First-principles data

| Crystal | Space group | Theory | Result | observed |
|---|---|---|---|---|
| fcc lanthanum metal | - | r²SCAN | mean atomic volume 37.2 Å³/atom | volume = 37.30 Å³/atom (diffraction) |
| GdOs₄GeSi | Cmmm, no. 65 | r²SCAN | net spin moment 0.01 μB/atom | - |
| Na₂SbH | Cmcm, no. 63 | r²SCAN | computed direct gap Eg^dir 1.62 eV | - |
| cubic rubidium hexafluorogermanate | - | HSE | computed band gap Eg 8.77 eV | - |
| ThBr2Cl2 | C2/m | HSE | computed direct gap Eg^dir 4.89 eV | - |
| ArAs₂ | P6₃/mmc, no. 194 | HSE | computed band gap Eg 2.28 eV | - |
| BaMn₂O₅ | R3̄m, no. 166 | r²SCAN+U | net spin moment 0.38 μB/atom | - |
| alpha-GeTe | R3m | GGA-PBE | E_form -0.10 eV/atom | formation enthalpy = -33.5 kJ/mol |
| LaB₂O₄Cl | P1̄, no. 2 | GGA-PBE | mean atomic volume 13.9 Å³/atom | volume = 13.53 Å³/atom (diffraction) |
| O3-LiMoO₂ | - | r²SCAN | crystallographic density Dx 6.30 g/cm3; cohesive energy of the solid 5.23 eV/atom; D(EF) 0.23 per eV per atom | - |
| bismuth tellurium bromide (BiTeBr) | P3m1, no. 156 | r²SCAN+D4 | layer exfoliation energy 13.2 meV Å⁻² | - |
| Rb2O2·2H2O | Immm | r²SCAN+rVV10 | net spin moment 0.00 μB/atom | - |